Computed values

Crystal  Space group  System  Theory  Result  experiment
Sr₄Ti₅P₂O₉  P4/mmm, No. 123  -  a learned potential, harmonic, on a structure that the potential relaxed and DFT didn't  upper-to-lower edge frequency ratio of the lowest phonon band gap (machine-learning potential, 1 if no gap) 1; vibrational zero-point energy calculated with a machine learning force field 56.1 meV/atom; MLIP vibrational entropy S_vib at 298 K 444 J/(mol K)  -
L12 Ni₃Sn  -  -  DFT-PBEsol  lowest ω_opt(Γ) (< 0 if imaginary) 146.3 cm⁻¹; coefficient of linear expansion at 300 K averaged over the three principal axes 11.73 ppm/K; mean Gruneisen parameter ⟨γ⟩ (300 K) 2.103; CP(T = 300 K) 97.08 J/(mol K); standard entropy at 298.15 K 124.36 J/(mol K)  Ni3Sn (β'): standard entropy 131.4 J/(mol K) (298 K); Ni3Sn (β): heat capacity 99.6 J/(mol K) (298.15 K)
RuOsSi₂ (ruthenium osmium silicide)  P4/mmm, No. 123  -  PET-OMAD-S (machine-learned potential)  coefficient of linear expansion at 300 K averaged over the three principal axes 8.993 ppm/K; mean Gruneisen parameter ⟨γ⟩ (300 K) 2.428; CP(T = 300 K) 90.68 J/(mol K); standard entropy at 298.15 K 104.04 J/(mol K)  -
fcc Ag  -  -  PET-OMAD-S (machine-learned potential)  coefficient of linear expansion at 300 K averaged over the three principal axes 16.89 ppm/K; mean Gruneisen parameter ⟨γ⟩ (300 K) 2.350; CP(T = 300 K) 25.11 J/(mol K); standard entropy at 298.15 K 40.64 J/(mol K)  linear thermal expansion coefficient 19.7 10⁻⁶/K (fcc (A1), 273 to 373 K), Grüneisen parameter 2.4 (300 K, nominal value), heat capacity 24.8 J/(mol K) (fcc), standard entropy 42.68 J/(mol K) (fcc, 298.15 K, annealed)
Th2Pd3Ge4  Amm2  -  PBEsol, quasi-harmonic to first order, at constant pressure, with the electrons' part, if any  isobaric heat capacity Cp at 300 K (PBEsol) 223.2 J/(mol K)  -
LiBiF₆ (lithium bismuth fluoride)  R3̄, No. 148  -  a learned potential, quasi-harmonic to first order, at constant pressure, on a structure that the potential relaxed and DFT didn't  Cp at 300 K (MLIP) 172.8 J/(mol K)  -
L12 AuCu3  Pm-3m  at 8 GPa  PET-OMAD-S (machine-learned potential)  lowest ω_opt(Γ) (< 0 if imaginary) 132.9 cm⁻¹; coefficient of linear expansion at 300 K averaged over the three principal axes 12.35 ppm/K; mean Gruneisen parameter ⟨γ⟩ (300 K) 2.323; CP(T = 300 K) 96.84 J/(mol K); standard entropy at 298.15 K 135.16 J/(mol K)  Cu0.75Au0.25 (Pm-3m) at ambient pressure: heat capacity 24.5 J/(mol K) (298.15 K, isothermal calorimetry), standard entropy 37.15 J/(mol K) (S(298.15 K) - S(0) from isothermal calorimetry); AuCu3 (AuCu3 I, ordered, Pm-3m) at ambient pressure: linear thermal expansion coefficient 15.9 10⁻⁶/K (293 K)
NdAuSb₂ (neodymium gold antimonide)  P4/nmm, No. 129  -  PBEsol, harmonic, at constant volume  harmonic lattice specific heat at 298 K computed with the PBEsol functional 97.6 J/(mol K)  -
zinc-blende CdSe  F-43m  -  PBEsol, quasi-harmonic to first order, at constant pressure  isobaric heat capacity Cp at 300 K (PBEsol) 48.2 J/(mol K)  CdSe (P63mc): heat capacity 49.8 J/(mol K) (300 K)
In4Sb3Te  P-43m  -  PBEsol, harmonic, at constant volume  harmonic lattice specific heat at 298 K computed with the PBEsol functional 194.4 J/(mol K)  -
RbLiSiP₂  P4₂22, No. 93  -  r2SCAN+rVV10, harmonic  first phonon band gap edge ratio from r2SCAN (upper/lower, 1 when there is no gap) 1; phonon zero-point energy computed with the r2SCAN functional 47.3 meV/atom; lattice vibrational entropy (r2SCAN, T = 298 K) 138.5 J/(mol K)  -
HoHg  Pm-3m  -  r2SCAN, harmonic  first phonon band gap edge ratio from r2SCAN (upper/lower, 1 when there is no gap) 1; phonon zero-point energy computed with the r2SCAN functional 12.8 meV/atom; lattice vibrational entropy (r2SCAN, T = 298 K) 109.2 J/(mol K)  -
Lu₃PS₃  Pm3̄m, No. 221  -  PBEsol, quasi-harmonic to first order, at constant pressure, with the electrons' part, if any  isobaric heat capacity Cp at 300 K (PBEsol) 163.8 J/(mol K)  -
LiBaSb (lithium barium antimonide)  P6₃/mmc, No. 194  element: Ba  r2SCAN+rVV10, harmonic  first phonon band gap edge ratio from r2SCAN (upper/lower, 1 when there is no gap) 1.7; phonon zero-point energy computed with the r2SCAN functional 28.4 meV/atom; lattice vibrational entropy (r2SCAN, T = 298 K) 118.2 J/(mol K); average vibrational frequency of Ba (r2SCAN) 76 cm⁻¹; r²SCAN average force constant of barium 54 N/m; RMS displacement of Ba along one axis at 0 K (r2SCAN) 0.0423 Å  -
L21 ScNi₂In  -  -  DFT-PBEsol  lowest ω_opt(Γ) (< 0 if imaginary) 126.6 cm⁻¹; coefficient of linear expansion at 300 K averaged over the three principal axes 13.22 ppm/K; mean Gruneisen parameter ⟨γ⟩ (300 K) 1.982; CP(T = 300 K) 98.60 J/(mol K); standard entropy at 298.15 K 137.84 J/(mol K)  -
ZnO (zinc oxide)  Cmc2₁, No. 36  -  PET-OMAD-S (machine-learned potential)  coefficient of linear expansion at 300 K averaged over the three principal axes 3.187 ppm/K; mean Gruneisen parameter ⟨γ⟩ (300 K) 0.480; CP(T = 300 K) 40.48 J/(mol K); standard entropy at 298.15 K 45.88 J/(mol K)  ZnO (P63mc): Grüneisen parameter 0.81, heat capacity 40 J/(mol K) (298 K), standard entropy 10.4 cal/(mol K) (298 K, heat capacity integration); ZnO (hexagonal, P63mc): linear thermal expansion coefficient 4 10⁻⁶/K (single crystal, whisker)
O3-LiCoO₂  -  -  PBEsol, harmonic  ratio of upper to lower edge frequency of the lowest phonon band gap (PBEsol, 1 if no gap) 1; E_ZPE from PBEsol phonons 76.3 meV/atom; vibrational entropy at 298 K (PBEsol) 54.0 J/(mol K); harmonic lattice specific heat at 298 K computed with the PBEsol functional 72.0 J/(mol K)  standard entropy 52.44 J/(mol K) (298.15 K, adiabatic calorimetry), heat capacity 71.56 J/(mol K) (298.15 K, adiabatic calorimetry)
NdGd(BO₃)₂  P2₁/m, No. 11  -  harmonic phonons (r2SCAN, with PBEsol's Born charges)  first phonon band gap edge ratio from r2SCAN (upper/lower, 1 when there is no gap) 1.49; phonon zero-point energy computed with the r2SCAN functional 92.5 meV/atom; lattice vibrational entropy (r2SCAN, T = 298 K) 181 J/(mol K); harmonic heat capacity CV at 298 K (r2SCAN) 165 J/(mol K)  -
PrB2C2  I4/mcm  -  PBEsol, quasi-harmonic to first order, at constant pressure  isobaric heat capacity Cp at 300 K (PBEsol) 73.0 J/(mol K)  -
TmTl₇ intermetallic  Fm3̄m, No. 225  -  PBEsol, quasi-harmonic to first order, at constant pressure  isobaric heat capacity Cp at 300 K (PBEsol) 211.2 J/(mol K)  -
rock-salt DySb  -  -  PBEsol, quasi-harmonic to first order, at constant pressure, with the electrons' part, if any  isobaric heat capacity Cp at 300 K (PBEsol) 49.4 J/(mol K)  -
rock-salt LaO  Fm-3m  -  PBEsol, quasi-harmonic to first order, at constant pressure, with the electrons' part, if any  isobaric heat capacity Cp at 300 K (PBEsol) 46.4 J/(mol K)  -
Sr₂AlSbO₆  C2/m, No. 12  element: Sb  r2SCAN, harmonic  first phonon band gap edge ratio from r2SCAN (upper/lower, 1 when there is no gap) 1.02; phonon zero-point energy computed with the r2SCAN functional 64.7 meV/atom; lattice vibrational entropy (r2SCAN, T = 298 K) 200 J/(mol K); average vibrational frequency of Sb (r2SCAN) 262 cm⁻¹; r²SCAN average force constant of antimony 651 N/m  -
B3 BeTe  -  under an applied pressure of 4 GPa  PET-OMAD-S (machine-learned potential)  coefficient of linear expansion at 300 K averaged over the three principal axes 5.136 ppm/K; mean Gruneisen parameter ⟨γ⟩ (300 K) 0.720; CP(T = 300 K) 40.04 J/(mol K); standard entropy at 298.15 K 51.46 J/(mol K)  BeTe (zinc blende, F-43m) at ambient pressure: linear thermal expansion coefficient 7.66 10⁻⁶/K (300 K)
Mo₆Be₂C₇ (molybdenum beryllium carbide)  R3̄m, No. 166  -  r2SCAN, quasi-harmonic to first order, at constant pressure, with the electrons' part, if any  CP (r²SCAN, T = 300 K) 244 J/(mol K)  -
CsBiSe₂ (cesium bismuth selenide)  R3̄m, No. 166  -  PET-OMAD-S (machine-learned potential)  lowest ω_opt(Γ) (< 0 if imaginary) 40.36 cm⁻¹; coefficient of linear expansion at 300 K averaged over the three principal axes 24.31 ppm/K; basal-plane linear expansion coefficient α⊥ at 300 K -13.26 ppm/K; linear thermal expansivity along c at 300 K 99.43 ppm/K; mean Gruneisen parameter ⟨γ⟩ (300 K) 1.884; CP(T = 300 K) 102.16 J/(mol K)  -
ordered RbBr₀.₂₅Cl₀.₇₅  Pm3̄m, No. 221  -  PET-OMAD-S (machine-learned potential)  coefficient of linear expansion at 300 K averaged over the three principal axes 40.84 ppm/K; mean Gruneisen parameter ⟨γ⟩ (300 K) 1.678; CP(T = 300 K) 52.18 J/(mol K); standard entropy at 298.15 K 99.72 J/(mol K)  -
KCd₄P₃ (potassium cadmium phosphide)  P4/mmm, No. 123  -  PET-MAD, harmonic (on a structure that the potential relaxed and DFT didn't)  upper-to-lower edge frequency ratio of the lowest phonon band gap (machine-learning potential, 1 if no gap) 1; vibrational zero-point energy calculated with a machine learning force field 24.8 meV/atom; MLIP vibrational entropy S_vib at 298 K 336.8 J/(mol K); lattice specific heat Cv at 298 K (harmonic phonons, ML potential) 190.4 J/(mol K)  -
hcp Sc  P63/mmc  at 6 GPa  PET-OMAD-S (machine-learned potential)  lowest ω_opt(Γ) (< 0 if imaginary) 140.6 cm⁻¹; coefficient of linear expansion at 300 K averaged over the three principal axes 9.421 ppm/K; mean Gruneisen parameter ⟨γ⟩ (300 K) 1.010; CP(T = 300 K) 23.74 J/(mol K); standard entropy at 298.15 K 32.04 J/(mol K)  Sc (hcp (α), P63/mmc) at ambient pressure: Grüneisen parameter 1.16 (298 K); Sc (hexagonal, P63/mmc) at ambient pressure: standard entropy 34.64 J/(mol K) (298.15 K); Sc (α, P63/mmc) at ambient pressure: heat capacity 25.52 J/(mol K) (298 K); Sc (α, close-packed hexagonal, P63/mmc) at ambient pressure: linear thermal expansion coefficient 10.2 10⁻⁶/K (polycrystal, 297 K)
Al3Ag  P4/mmm  -  PET-OMAD-S (machine-learned potential)  standard entropy at 298.15 K 124.36 J/(mol K)  -
CaCd2Ge2  I4/mmm  element: Ca  PET-MAD, harmonic, on a structure that the potential relaxed and DFT didn't  upper-to-lower edge frequency ratio of the lowest phonon band gap (machine-learning potential, 1 if no gap) 1.32; vibrational zero-point energy calculated with a machine learning force field 20.7 meV/atom; MLIP vibrational entropy S_vib at 298 K 220.5 J/(mol K); average vibrational frequency of Ca from a machine-learning potential 109 cm⁻¹; mean force constant of Ca from a machine-learned potential 29 N/m; single-axis rms vibrational amplitude of calcium at 0 K with a machine learning interatomic potential 0.0644 Å  -
SrZn₂As₂ (strontium zinc arsenide)  P3̄m1, No. 164  -  DFT-PBEsol  lowest ω_opt(Γ) (< 0 if imaginary) 57.11 cm⁻¹; coefficient of linear expansion at 300 K averaged over the three principal axes 13.89 ppm/K; basal-plane linear expansion coefficient α⊥ at 300 K 12.15 ppm/K; linear thermal expansivity along c at 300 K 17.38 ppm/K; mean Gruneisen parameter ⟨γ⟩ (300 K) 1.405; CP(T = 300 K) 121.80 J/(mol K)  -